At the r²SCAN + SOC level, HfZr2Pt4Sb4 (space group I-42m) (remark: The undoped crystal's own electrons and holes change the coefficient by 10 μV/K or more up to 10¹⁸ per cm³ at 900 K, and the second set's often at heavier doping and lower temperature too. Those values hang on the gap, and on giving electrons and holes the same relaxation time. HSE06 gives these bands a gap of 1.15 eV) shows a undoped Seebeck coefficient (a, 600 K) of -243 μV/K, a undoped Seebeck coefficient (a, 900 K) of -119 μV/K, a undoped Seebeck coefficient (c, 600 K) of -28 μV/K and a undoped Seebeck coefficient (c, 900 K) of -99 μV/K.
According to HSE06, GdSn (space group Pm-3m, cubic) (in the unit cell of LaSn) has a spin polarisation near the Fermi level of 51.21 % and a largest spin moment on one atom of 7.326 μB.
According to r²SCAN, the 99Ru Mössbauer resonance in CrPtRuW (space group Pmmm, orthorhombic) has an isomer shift against Ru metal (Ru) of -0.05 mm/s, a quadrupole coupling (Ru) of 0.13 mm/s, a field gradient Vzz (Ru) of 1.68 ×10²¹ V/m² and a field gradient's asymmetry (Ru) of 0.50.
At the r²SCAN + SOC level, GaMnNb6 (space group Pm-3, cubic) shows an orbital moments (spins along a, Nb) of -0.011 μB and an orbital moments (spins along a, Mn) of -0.004 μB.
At the r²SCAN level, neutral antisite indium on the gold sublattice in Au3In4 (space group I-43d, cubic) (periodic cell with 28 atoms) shows a mean outward shift of the defect site's first shell of neighbours of 0.157 Å and a largest shift of a host atom of 0.205 Å.
At the r²SCAN+U level, Ba2NiO6Te (space group R-3m, rhombohedral) shows a volume of 14 Å³/atom. In experiments on it, the volume is 13.87 Å³/atom (diffraction).
According to r²SCAN+rVV10, amorphous Ge38Ga29Se33 (remark: a learned potential made the glass; this method failed its lab check; its conductivities tend to be low) has a Allen-Feldman thermal conductivity (600 K) of 0.307 W/(m K).
According to r²SCAN+rVV10, I4/mcm Ir3Si(001) on Cmcm Ca3VN3(100) (remark: this method failed a lab check: work of separation) has a work of separation of 1.81 J/m².
At the r²SCAN level, CaAg3In2 (space group C2/m) shows a states at the Fermi level per eV per atom of its element (Ca 3d) of 0.39, a states at the Fermi level per eV per atom of its element (Ag 4d) of 0.048, a states at the Fermi level per eV per atom of its element (In 5s) of 0.060 and a states at the Fermi level per eV per atom of its element (In 5p) of 0.55.
At the r²SCAN level, ordered FeAs1.5P0.5 (space group Pm, monoclinic) shows an energy above hull of 26 meV/atom, a cohesive energy of 3.75 eV/atom and a density of 7.07 g/cm³.
At the r²SCAN level, IrRu3 (space group P63/mmc, hexagonal) shows a phonon-limited resistivity at 300 K of 7 μΩ cm.
At the r²SCAN level, Fe3Sb (space group Fm-3m, cubic) shows a magnetisation of 1.57 T and a spin polarisation at Fermi level of -51 %.
According to r²SCAN+U, MoO3Sr (space group P21/m, monoclinic) has a rms displacement along one axis at 298 K (Sr) of 0.086 Å, a rms displacement along one axis at 298 K (Mo) of 0.053 Å and a rms displacement along one axis at 298 K (O) of 0.088 Å.
At the r²SCANh level, InKO6Te2 (space group Pnma, orthorhombic) shows a calculated least direct gap of 4.07 eV.
According to r²SCAN+U, CrLaMnO8Sr3 (space group Amm2, orthorhombic) has a mean Bader charge (Sr) of 1.59 e, a mean Bader charge (La) of 2.10 e, a mean Bader charge (Mn) of 1.99 e, a mean Bader charge (Cr) of 1.85 e and a mean Bader charge (O) of -1.34 e.
According to HSE06, Ba3Sn2 (space group P43212, tetragonal) has a calculated band gap of 0.8 eV.
At the r²SCAN level, Ba3Si2Zn2 (space group C2/m, monoclinic) shows an elastic constant (C46) of -2.9 GPa.
According to SevenNet-l3i5 (machine-learned potential), a (010) slab of HfNbZr3 (space group P-1, triclinic) (film thickness 14.0 Å) has a surface energy of 1.0 J/m2.
At the r²SCAN level, LiLa4RhO8 (space group Cmmm) shows a mean Bader charge (Li) of 0.91 e, a mean Bader charge (La) of 2.11 e, a mean Bader charge (Rh) of 1.09 e and a mean Bader charge (O) of -1.30 e.
At the r²SCAN level, At2Cl2Cs2Sn (space group I4/mmm, tetragonal) shows a hole mass (harmonic mean over directions) of 0.332 m_e, a shear modulus (Hill average) of 6.02 GPa, a Young's modulus (Hill average) of 15.89 GPa, an elastic constant C11 of 35.26 GPa and an elastic constant C12 of 10.35 GPa.
At the DD-RSH-CAM level, K2S5 (space group P212121, orthorhombic) shows a calculated band gap of 3.6 eV.
At the TASK level, Mg3Zn2O5 (space group I4/mmm) (+3.6% shear strain between [001] and [100]) shows a calculated smallest direct gap of 4.823 eV.
According to r²SCAN, amorphous Ge28Se39S33 (remark: a learned potential made the glass) has a static dielectric constant of 6.618.
According to HSE06, Mo6OSn2 (space group P-3m1, trigonal) has a calculated band gap of 0.0 eV.